{"formula": "Zr6ZnSn", "sg": "Pm-3", "xc": "r²SCAN", "shear elastic modulus [GPa]": 54.9, "elastic modulus (E) [GPa]": 140, "transverse contraction ratio": 0.27, "crystallographic density Dx [g/cm³]": 7.03, "B [GPa]": 102, "universal anisotropy index (5G_V/GR + KV/KR − 6)": 0.13}
{"formula": "Cu3AsTe4", "sg": "Pmn21", "xc": "r2SCAN+rVV10", "ΔHf [eV per atom]": -0.03}
{"formula": "Ag2Al2Se3S", "sg": "C2", "case": "Mg_Al", "xc": "r2SCAN with HSE06 band edges", "unpaired electron count at charge 0": 1, "unpaired electron count at charge -1": 0.00}
{"formula": "RhGa", "sg": "P213", "case": "+2% biaxial strain in the (001) plane", "xc": "optPBE-vdW", "strain energy Es [meV/atom]": 7.897, "⟨σ∥⟩ (tension positive) [GPa]": 4.396}
{"formula": "Sr2Au3Al6", "sg": "P-62m", "xc": "r²SCAN", "ΔHf [eV per atom]": -0.56}
{"formula": "ZrMnAu2", "sg": "P21/m", "xc": "r²SCAN", "crystallographic density Dx [g/cm³]": 12.38, "energy relative to the most stable decomposition products [meV/atom]": 108, "E_coh per atom [eV per atom]": 4.37, "total DOS at the Fermi energy [per eV per atom]": 0.45}
{"formula": "Pr4NS3Cl3", "sg": "P63mc", "xc": "r²SCAN", "rms displacement of Cl along c at 298 K [Å]": 0.134, "rms displacement of Cl perpendicular to c at 298 K [Å]": 0.129}
{"formula": "Cu2ZnGeSe3Te", "sg": "Cm", "xc": "r²SCAN", "DOS near EF (about ±0.2 eV) [states/eV per atom]": 0.029}
{"formula": "CaMg(AsO4)F", "sg": "C2/c", "xc": "r²SCAN", "energy offset between the first and second valence bands [eV]": 0.01}
{"formula": "Zr10Ge6C", "sg": "P-31m", "xc": "r²SCAN", "Tc (μ* = 0.10) [K]": 0.45, "Tc (μ* = 0.16) [K]": 0.00}
{"formula": "Pd2AuTe3", "sg": "P-3m1", "xc": "r²SCAN", "calculated VBM–CBM gap [eV]": 0.00}
{"formula": "Cs2MnSiS4", "sg": "Fddd", "xc": "HSE06", "calculated VBM–CBM gap [eV]": 3.73}
{"formula": "CaSnB12", "sg": "Fm-3m", "xc": "r²SCAN", "energy above the convex hull [meV/atom]": 104, "E_coh per atom [eV per atom]": 5.82, "crystallographic density Dx [g/cm³]": 3.31, "E_form (SOC) [eV per atom]": -0.132}
{"formula": "ScTaAl2", "sg": "Pmmm", "xc": "r²SCAN", "mean atomic volume [Å³/atom]": 17.7}
{"formula": "Ba4Pu3MoO12", "sg": "Im-3m", "xc": "HSE06", "calculated VBM–CBM gap [eV]": 1.46}
{"formula": "Zr4Ru5In", "sg": "P4/mmm", "xc": "r²SCAN", "indium electric field gradient (Vzz) [×10²¹ V/m²]": -6.29, "EFG asymmetry (In)": 0.00, "magnitude of the In quadrupole coupling constant [MHz]": 117, "highest ν_NQR(In) [MHz]": 19.6}
{"formula": "spinel ZnCr2S4", "xc": "HSE06+D3", "remark": "D3 may have made this false", "calculated VBM–CBM gap [eV]": 1.65}
{"formula": "Y8Pd2Ag", "sg": "C2/m", "xc": "r²SCAN", "electronic DOS at the Fermi energy [per eV per atom]": 0.99}
{"formula": "Sc6Cu2O", "sg": "P21/c", "xc": "r²SCAN", "per-atom electron population of the occupied Sc(3d) states": 1.9, "Sc 3d-band center vs. EF (occupied states) [eV]": -1.49, "per-atom electron population of the occupied Cu(3d) states": 9.6, "Cu 3d-band center vs. EF (occupied states) [eV]": -3.58, "per-atom electron population of the occupied O(2p) states": 5.0, "O 2p-band center vs. EF (occupied states) [eV]": -6.84}
{"formula": "Ta5Si2.25Ge0.75", "sg": "I4/mcm", "case": "configurationally random alloy", "xc": "r²SCAN", "ΔH_mix [meV/atom]": 2.2, "solid-solution interaction parameter W [eV per shared site]": 0.031, "crystallographic density Dx [g/cm³]": 13.29, "excess volume relative to Vegard's law [%]": 0.0}
{"formula": "Nb3Al2N", "sg": "P4132", "xc": "r²SCAN", "magnetic moment [μB per atom]": 0.00}
{"formula": "MgHF", "sg": "I212121", "xc": "GGA-PBEsol", "orientationally averaged electronic relative permittivity εr,∞": 1.666, "long-wavelength refractive index n∞ averaged over polarisation directions": 1.291}
{"formula": "Y2Ag2Te3S", "sg": "Cm", "xc": "r2SCAN+rVV10", "bulk-to-shear modulus ratio": 2.15, "speed of sound (longitudinal) [km/s]": 3.74, "transverse wave speed cT [km/s]": 2.00, "average sound velocity [km/s]": 2.24, "Debye temperature (ΘD) [K]": 222, "minimal lattice thermal conductivity (k_min) [W/m·K]": 0.48}
{"formula": "CuSeO4", "sg": "P-1", "xc": "r2SCAN+U", "energy above the convex hull [meV/atom]": 28, "crystallographic density Dx [g/cm³]": 4.16}
{"formula": "Ca4TeSF4", "sg": "Cmmm", "case": "-1.2% [010] uniaxial strain", "xc": "r²SCAN", "calculated VBM–CBM gap [eV]": 2.93}
{"formula": "Pb2MnReO6", "sg": "I4mm", "xc": "r2SCAN+U", "second-order elastic constant C11 [GPa]": 177, "second-order elastic constant C12 [GPa]": 44.5, "second-order elastic constant C13 [GPa]": 55.1, "second-order elastic constant C33 [GPa]": 72.2, "second-order elastic constant C44 [GPa]": 27.6, "second-order elastic constant C66 [GPa]": 36.2}
{"formula": "Er4Ni2InGe4", "sg": "C2/m", "xc": "r²SCAN", "optical dielectric constant (real part, 633 nm)": 6.0, "ε″(633 nm)": 21}
{"formula": "LaPd2Al2 (100)", "sg": "P4/nmm", "case": "terminated by LaPd2Al2 over LaPd2Al2", "xc": "r²SCAN", "E_vac − EF [eV]": 3.88}
{"formula": "CaWO4", "sg": "I41/a", "case": "+2% [001] uniaxial strain", "measured": "unstrained CaWO4 (I41/a): volume = 13.04 Å³/atom (298 K, diffraction)", "xc": "MACE-MPA-0 (machine-learned potential)", "mean atomic volume [Å³/atom]": 13.9}
{"formula": "HfSe3", "sg": "P21/m", "case": "-1.5% biaxial strain in the (001) plane", "xc": "MS-B86bl", "calculated Eg (direct) [eV]": 0.602}
{"formula": "CoNiSi2", "sg": "P21/m", "case": "(001) surface, no spin", "xc": "r²SCAN", "surface energy per unit area [J m-2]": 2.22}
{"formula": "Ag2MgSiS4", "sg": "I-4", "case": "Ni_Mg, at the defect's most favorable μ limit", "xc": "r2SCAN with HSE06 band edges", "remark": "further charges may be stable", "formation energy in the +2 charge state with the Fermi level at the valence band maximum [eV]": 0.33, "formation energy in the +1 charge state with the Fermi level at the valence band maximum [eV]": -0.23, "formation energy in the 0 charge state with the Fermi level at the valence band maximum [eV]": 0.23, "formation energy in the -1 charge state with the Fermi level at the valence band maximum [eV]": 2.24, "formation energy in the -2 charge state with the Fermi level at the valence band maximum [eV]": 5.47}